Calculated properties

DFT-HSE06 gives ErOF (erbium oxyfluoride) (P4/nmm, no. 129) (remark: 4f levels left out) a calculated direct band gap of 4.53 eV.
r2SCAN+rVV10 gives ThOTe (thorium oxytelluride) (P4/nmm, no. 129) a calculated direct band gap of 0.59 eV. Measurements on it find an optical gap of 1.45 eV (at an unstated temperature, by optical absorption, on a single crystal).
DFT-r2SCAN gives Li₄Si₂B₂O₉ (P1, no. 1) a calculated direct band gap of 7.12 eV.
DFT-HSE06 gives KTe4 (R-3) a calculated direct band gap of 0.70 eV.
DFT-HSE06 gives Sr₃Al₂As₄ (C2/c, no. 15) a calculated direct band gap of 1.78 eV.
r2SCAN+U+rVV10 predicts that 3R-silver ferrite has a calculated direct band gap of 1.52 eV. As measured, it has an optical gap of 1.82 eV (3-layer polytype, powder, diffuse reflectance).
DFT-HSE06 gives RbTaB6O12 (R3) a calculated direct band gap of 6.50 eV.
DFT-r2SCAN predicts that Ba₂HfReO₆ (Pmma, no. 51) has a calculated direct band gap of 1.12 eV.
DFT-HSE06 predicts that K₃OCl (R-3c, no. 167) has a calculated direct band gap of 2.36 eV.
DFT-HSE06 gives Na₂MgH₄ (Pbam, no. 55) a calculated direct band gap of 4.75 eV.
DFT-HSE06 gives Ag₂HgGeF₈ (P2/m, no. 10) a calculated direct band gap of 2.84 eV.
DFT-HSE06 gives CdIn2Te2Se2 (C2) a calculated direct band gap of 1.55 eV.
DFT-HSE06 gives ScAlO3 (R3c) a calculated direct band gap of 6.81 eV.
DFT-HSE06 gives CsNa2BO3 (Pmmn) a calculated direct band gap of 5.27 eV.
HSE06+D3 predicts that Cu₂ZnGeO₄ (P2/m, no. 10) (without spin polarization) has a calculated direct band gap of 2.40 eV and a volumetric mass density of 6.32 g/cm3.
DFT-PBE gives NiPtF6 (P-31c) a calculated direct band gap of 1.03 eV.
DFT-HSE06 gives CsCl-type barium telluride a calculated direct band gap of 1.71 eV.
DFT-HSE06 predicts that Cd2TeSe (R3m) has a calculated direct band gap of 1.06 eV.
DFT-r2SCAN predicts that Ba3U4O13 (I4/mmm) has a calculated direct band gap of 0.62 eV.
DFT-r2SCAN predicts that YAgS₂ (R-3m, no. 166) has a calculated direct band gap of 2.61 eV.
DFT-HSE06 predicts that tetragonal potassium niobate has a calculated direct band gap of 3.83 eV.
DFT-r2SCAN gives Ga₄O₅ (Pmm2, no. 25) a calculated direct band gap of 2.49 eV.
DFT-HSE06 gives NaCuSe (P63/mmc) a calculated direct band gap of 1.11 eV and a volumetric mass density of 4.52 g/cm3.
r2SCAN+rVV10 predicts that zincblende beryllium selenide (F-43m, no. 216) has a calculated direct band gap of 4.99 eV. In experiments on it, the smallest direct gap is 5.5 eV (zincblende, direct gap at zone centre).
r2SCAN+U predicts that NiScO₃ (R3, no. 146) has a calculated direct band gap of 0.96 eV.
DFT-HSE06 predicts that B1 rubidium chloride has a calculated direct band gap of 6.35 eV. Experimentally, it has a band gap of 8.2 eV (NaCl type).
DFT-HSE06 predicts that Ba₂LaBiO₆ (R-3, no. 148) has a calculated direct band gap of 3.90 eV. Measurements on Ba2LaBiO6 (C2/m) find a band gap of 1.6 eV (optical absorption).
DFT-r2SCAN gives zinc silicate-II a calculated direct band gap of 3.49 eV. Experiment gives Zn2SiO4 (willemite, R-3) a band gap of 5.4 eV.
DFT-HSE06 predicts that tetragonal CsAuCl₃ perovskite (I4/mmm, no. 139) has a calculated direct band gap of 1.03 eV.
DFT-HSE06 gives PbZnF₆ (R-3, no. 148) a calculated direct band gap of 4.09 eV.
r2SCAN+rVV10 predicts that Na₃LaI₃Br₃ (R3, no. 146) has a calculated direct band gap of 3.48 eV.
DFT-HSE06 predicts that RaMg₂Cl₆ (P-31m, no. 162) has a calculated direct band gap of 6.75 eV.